{"compound": "monoclinic Zn3SeS2", "space_group": "Cc, #9", "system": "Se vacancy", "method": "r²SCAN with HSE06 band edges", "remark": "further charges may be stable", "full width at half maximum of the emission band at 300 K for electron capture at charge +1 [eV]": 0.59}
{"compound": "orthorhombic FeBON", "space_group": "Pmc2_1, #26", "method": "r2SCAN", "2p-projected electron count per N site in the occupied bands": 4.3}
{"compound": "trigonal Na2GeTeO6", "space_group": "P-31c, #163", "method": "r2SCAN", "main component Vzz of the EFG tensor at Na [×10²¹ V/m²]": -0.198, "η of the EFG at Na": 0.00, "magnitude of CQ(Na) [MHz]": 0.498, "highest-frequency Na NQR line [MHz]": 0.249, "main component Vzz of the EFG tensor at Ge [×10²¹ V/m²]": 0.83, "η of the EFG at Ge": 0.00}
{"compound": "Cu2ZnSnTeSe3", "space_group": "Cm", "system": "electrons", "method": "HSE06+SOC", "absolute Seebeck coefficient S(T = 900 K) at doping level N = 1e+18 cm⁻³ [μV/K]": -253, "absolute Seebeck coefficient S(T = 900 K) at doping level N = 1e+19 cm⁻³ [μV/K]": -272, "absolute Seebeck coefficient S(T = 900 K) at doping level N = 1e+20 cm⁻³ [μV/K]": -139}
{"compound": "tetragonal PdSrBaO4", "space_group": "I4mm, #107", "method": "r2SCAN", "interband ε2 at 0.5 eV": 2.2, "interband ε2 at 0.75 eV": 7.1, "interband ε2 at 1 eV": 13, "interband ε2 at 1.25 eV": 4.5, "interband ε2 at 1.5 eV": 10, "interband ε2 at 2 eV": 2.4}
{"compound": "tetragonal GaCuO2", "space_group": "I-42d, #122", "method": "HSE06", "theoretical band gap Eg [eV]": 0.4, "lab value": "GaCuO2 (delafossite): optical gap = 3.6 eV (direct absorption edge)"}
{"compound": "triclinic C12H12AgK5N2O22S4", "space_group": "P-1, #2", "method": "r²SCAN+rVV10", "bulk modulus under hydrostatic loading [GPa]": 28.0}
{"compound": "monoclinic TlKO", "space_group": "C2/m, #12", "method": "HSE06+SOC", "thermopower S (undoped, best-conducting direction, 900 K) [μV/K]": -776, "intrinsic Seebeck coefficient along the second most conductive axis at 900 K [μV/K]": -409, "thermopower S at 900 K (undoped, direction of third-highest electrical conductivity) [μV/K]": -620}
{"compound": "monoclinic C12H6CdF2N2O4", "space_group": "C2/c, #15", "method": "r²SCAN+rVV10", "main component Vzz of the EFG tensor at Cd [×10²¹ V/m²]": -5.44, "η of the EFG at Cd": 0.04, "main component Vzz of the EFG tensor at N [×10²¹ V/m²]": -7.23, "η of the EFG at N": 0.20, "magnitude of CQ(N) [MHz]": 3.57, "highest-frequency N NQR line [MHz]": 2.86}
{"compound": "hexagonal Zr2CBi", "space_group": "P6_3/mmc, #194", "method": "r2SCAN", "main component Vzz of the EFG tensor at Bi [×10²¹ V/m²]": -52.7, "η of the EFG at Bi": 0.00, "magnitude of CQ(Bi) [MHz]": 538, "highest-frequency Bi NQR line [MHz]": 89.7}
{"compound": "trigonal Ta2YbBa3O9", "space_group": "P-3m1, #164", "method": "r2SCAN", "percentage of solar radiation absorbed by an opaque slab [%]": 87, "daylight transmittance of a 10 nm film [%]": 91, "width of the energy range where the principal components of Re ε differ in sign [eV]": 0.00, "avg. Im ε_inter for λ from 800 to 2500 nm": 3.4}
{"compound": "CsRb2LaBr6", "space_group": "P21/c", "method": "r²SCAN+rVV10", "mean Bader atomic volume of cesium [Å3]": 39.5, "mean Bader atomic volume of rubidium [Å3]": 29.8, "mean Bader atomic volume of lanthanum [Å3]": 21.6, "mean Bader atomic volume of bromine [Å3]": 45.5}
{"compound": "KNa3PbGe3", "space_group": "P-43n", "system": "temperature: 300", "method": "Boltzmann equation in PET-MAD, on a structure that the potential relaxed and DFT didn't", "mean ratio of phonon linewidth to phonon frequency at 300 K from the Boltzmann equation with MLIP force constants [%]": 10.64}
{"compound": "Zr5In2C3", "space_group": "R-3m", "method": "r2SCAN", "resistivity–mean free path product along the worst axis [×10⁻¹⁶ Ω m²]": 126}
{"compound": "hexagonal TcRaH9", "space_group": "P6_3/mmc, #194", "method": "r2SCAN", "me* [m_e]": 1.20}
{"compound": "tetragonal Sn2PtRuNb2 (101) surface", "space_group": "I-42d, #122", "system": "terminated by NbSn over Pt, NbSn and Ru, from the bulk band edges", "method": "HSE06", "VBM depth below vacuum [eV]": 4.8}
{"compound": "tetragonal Al4Cu", "space_group": "I4/m, #87", "method": "r2SCAN", "G-modulus [GPa]": 46.1, "Young modulus [GPa]": 120, "Poisson's ratio": 0.31, "crystallographic density Dx [g/cm3]": 3.80, "bulk modulus under hydrostatic loading [GPa]": 103, "universal anisotropy index A^U": 0.21}
{"compound": "PN2F5", "space_group": "P1", "method": "rVV10", "lattice parameter a [Å]": 4.701, "unit-cell parameter b [Å]": 4.971, "c-axis lattice parameter [Å]": 5.568, "crystallographic density Dx [g/cm3]": 2.012, "nearest-neighbor distance averaged over all atoms [Å]": 1.463}
{"compound": "Ca3IrC4", "space_group": "C2/m", "method": "r2SCAN", "theoretical band gap Eg [eV]": 0.0}
{"compound": "orthorhombic BiVO4(010) covered by NaF(100)", "method": "r²SCAN+rVV10 with HSE06 band edges", "valence band offset ΔEv (positive if lower in the substrate) [eV]": -1.68, "conduction band offset ΔEc (positive if lower in the substrate) [eV]": 3.61}
{"compound": "monoclinic UPb2CaO6 (010) surface", "space_group": "P2_1/c, #14", "method": "r2SCAN", "surface energy per unit area [J/m²]": 0.6}
{"compound": "PdCu2Ag", "space_group": "P4/mmm", "method": "OFR2", "near-Fermi-level density of states (DOS, window half-width ≈ 0.2 eV) [states/eV per atom]": 0.285, "Fermi-surface average of vF [10⁵ m/s]": 8.298}
{"compound": "wurtzite GaN", "system": "-1.2% [11-20] uniaxial strain", "method": "GW (G0W0 from PBEsol)", "theoretical Eg^dir [eV]": 3.103, "lab value": "unstrained GaN (wurtzite, P63mc): band gap = 3.4 eV (optical)"}
{"compound": "tetragonal TaNaLi2S4", "space_group": "P-42m, #111", "system": "(001) in-plane biaxial strain of +1.5%", "method": "MACE-MPA-0 (machine-learned potential)", "strain energy Es [meV/atom]": 1.585, "average in-plane normal stress (+ tensile, − compressive) [GPa]": 0.513}